Experiment gives ZnTe (P63mc) a band gap of 2.3 eV (nanostructure, micro-photoluminescence of single nanowires at room temperature). r²SCAN+SOC predicts that wurtzite ZnTe has a calculated widest band gap in the vicinity of the Fermi level of 1.480 eV and a calculated E_LUMO − E_HOMO of 1.480 eV.